{"compound": "UFe2P2", "space_group": "I4/mmm", "method": "r²SCAN", "remark": "doubtful", "net magnetic moment μ [μ_B/atom]": 0.23}
{"compound": "calcium tungstate", "space_group": "I41/a", "method": "PBE0", "calculated Eg (direct) [eV]": 6.60}
{"compound": "Pb4AtI7", "space_group": "Cm", "method": "HSE06", "remark": "doubtful: it includes the strain energy of another functional's geometry", "formation energy [eV per atom]": -0.82}
{"compound": "barium zincate", "space_group": "P3121", "system": "O(i)", "method": "r2SCAN with HSE06 band edges", "ε(0/−1) − Ev [eV]": 1.49, "Ec − ε(0/−1) [eV]": 2.45, "ε(−1/−2) − Ev [eV]": 1.83, "Ec − ε(−1/−2) [eV]": 2.11}
{"compound": "Hf5AlC2", "space_group": "P-6m2", "method": "GGA-PBEsol", "calculated bandgap [eV]": 0.00}
{"compound": "HfGa2-type TiAl2", "method": "r²SCAN", "C11 [GPa]": 216, "C12 [GPa]": 73.0, "C13 [GPa]": 63.6, "C33 [GPa]": 228, "C44 [GPa]": 97.1, "C66 [GPa]": 108}
{"compound": "Sc4Ru2PtIn", "space_group": "R-3m", "method": "r²SCAN", "formation energy [eV per atom]": -0.77}
{"compound": "Hg2OsF8", "space_group": "P-1", "method": "r²SCAN", "energy above the ground-state hull [meV atom⁻¹]": 26, "atomisation energy per atom [eV per atom]": 3.19, "ρ [g/cm^3]": 7.65, "ΔHf (incl. SOC) [eV per atom]": -1.722}
{"compound": "Sr3Au2Sn", "space_group": "P4/mmm", "method": "r²SCAN", "EFG Vzz (Sn) [×10²¹ V/m²]": -19.6, "Sn quadrupolar asymmetry parameter ηQ": 0.00}
{"compound": "CaMgCo2F8", "space_group": "Cmmm", "method": "r2SCAN+U", "EFG Vzz (Ca) [×10²¹ V/m²]": 3.40, "Ca quadrupolar asymmetry parameter ηQ": 0.18, "magnitude of e²qQ/h at the Ca site [MHz]": 3.35, "frequency of the uppermost Ca NQR line [MHz]": 0.716, "EFG Vzz (Mg) [×10²¹ V/m²]": 0.50, "Mg quadrupolar asymmetry parameter ηQ": 0.60}
{"compound": "Li2Tl2GeTe4 (011) surface", "space_group": "Ibam", "method": "r2SCAN+rVV10", "E_surf [J/m^2]": 0.30}
{"compound": "ZrPd6Zn", "space_group": "P4/mmm", "method": "r²SCAN", "C11 [GPa]": 266, "C12 [GPa]": 102, "C13 [GPa]": 156, "C33 [GPa]": 219, "C44 [GPa]": 94.3, "C66 [GPa]": 24.6}
{"compound": "BaCoTaO5", "space_group": "C2/c", "method": "r2SCAN+U", "remark": "has imaginary modes; without LO-TO splitting", "highest phonon wavenumber at q = 0 (without LO–TO splitting) [cm^-1]": 893}
{"compound": "TiGeTe6", "space_group": "C2/m", "method": "HSE06 + SOC", "σ/τ in the direction of maximum conductivity at zero doping and T = 300 K [×10¹⁸ per Ω m s]": 0.00046, "σ/τ in the direction of maximum conductivity at zero doping and T = 600 K [×10¹⁸ per Ω m s]": 0.15, "σ/τ in the direction of maximum conductivity at zero doping and T = 900 K [×10¹⁸ per Ω m s]": 1.2, "second-largest principal value of intrinsic σ/τ at 300 K [×10¹⁸ per Ω m s]": 0.00035, "second-largest principal value of intrinsic σ/τ at 600 K [×10¹⁸ per Ω m s]": 0.13, "second-largest principal value of intrinsic σ/τ at 900 K [×10¹⁸ per Ω m s]": 1.1}
{"compound": "HgZn2Se3", "space_group": "Cc", "system": "Li on Hg's site", "method": "DD-RSH-CAM", "remark": "further charges may be stable", "ε(+1/−1) − Ev [eV]": 0.16, "Ec − ε(+1/−1) [eV]": 1.72}
{"compound": "full-Heusler Li2TlBi (111) surface", "method": "r²SCAN", "valence band maximum below the vacuum level [eV]": 3.65}
{"compound": "MgBe2Te3", "space_group": "Cc", "method": "r²SCAN", "net magnetic moment μ [μ_B/atom]": 0.00}
{"compound": "Bi3RuO7", "space_group": "C2221", "method": "r²SCAN", "average ruthenium spin moment with its induced spin polarisation included [μ_B]": 2.51}
{"compound": "CaYIn2Te4", "space_group": "P2/m", "method": "r2SCAN+rVV10", "C44 [GPa]": 33.5, "C55 [GPa]": 32.7, "C66 [GPa]": 19.9, "C15 [GPa]": -10.5, "C25 [GPa]": 9.9, "C35 [GPa]": 0.4}
{"compound": "Li5HBr3F", "space_group": "Cm", "method": "r²SCAN", "remark": "doubtful", "effective mass of electrons [m0]": 1.18}
{"compound": "Ba4Zr3PbO12", "space_group": "Im-3m", "system": "-0.8% uniaxial strain along [111]", "method": "GGA-PBEsol", "remark": "without LO-TO splitting", "highest phonon wavenumber at q = 0 (without LO–TO splitting) [cm^-1]": 763}
{"compound": "Ti2O3(01-12) (R-3c)/IrGe(001) (Pnma) interface", "method": "r2SCAN+rVV10", "work of separation (WoS) [J/m^2]": 1.39, "smallest cross-interface atomic separation [Å]": 1.98, "contact potential difference [eV]": -1.75}
{"compound": "FeAl6(001) (Cmcm)/InGaN2(010) (Pmc21) [wurtzite (10-10)] interface", "method": "r2SCAN+rVV10", "remark": "this method failed a lab check: work of separation", "work of separation (WoS) [J/m^2]": 2.47}
{"compound": "Co5Ga4Ge", "space_group": "P4/mmm", "method": "r²SCAN", "ε″ (interband, 0.5 eV)": 37, "ε″ (interband, 0.75 eV)": 29, "ε″ (interband, 1 eV)": 22, "ε″ (interband, 1.25 eV)": 20, "ε″ (interband, 1.5 eV)": 18, "ε″ (interband, 2 eV)": 16}
{"compound": "Hf4Ni3Ir", "space_group": "Pm", "method": "r²SCAN", "formation energy [eV per atom]": -0.63}
{"compound": "non-crystalline GeSbSe (atomic ratio Ge:Sb:Se = 49:12:39)", "method": "r2SCAN+rVV10", "remark": "a learned potential made the glass", "mass density [g/cm^3]": 5.053, "tensile modulus [GPa]": 36.426, "⟨CN⟩": 3.130, "average bond distance [Å]": 2.524, "energy of formation [eV per atom]": -0.048}
{"compound": "FeGa4", "space_group": "P4/mmm", "method": "PBEsol+SOC", "net magnetic moment μ [μ_B/atom]": 0.29}
{"compound": "4H-SiC", "space_group": "P63mc", "system": "B on C's site next to interstitial C", "method": "HSE06", "remark": "B_C–C_i(+2) has rearranged away from the named sites", "spin magnetic moment in the +2 charge state [μ_B]": 1}
{"compound": "HfPt2Au", "space_group": "I4/mmm", "method": "HISS+SOC", "calculated bandgap [eV]": 0.00}
{"compound": "K2C3O5N4", "space_group": "P21/c", "method": "r²SCAN", "CB effective mass me* at 20° from the a* direction [m0]": 2.5, "electron mass 20° off the c-axis [m0]": 18, "electron effective mass along b [m0]": 47}
{"compound": "C15 HfW2", "space_group": "Fd-3m", "method": "r²SCAN", "volume [Å³ per atom]": 18.1, "experiment": "volume = 18.28 Å³/atom (diffraction)"}
{"compound": "LiPaO3 (10-14) surface", "space_group": "R3c", "method": "r²SCAN", "valence band maximum below the vacuum level [eV]": 6.11}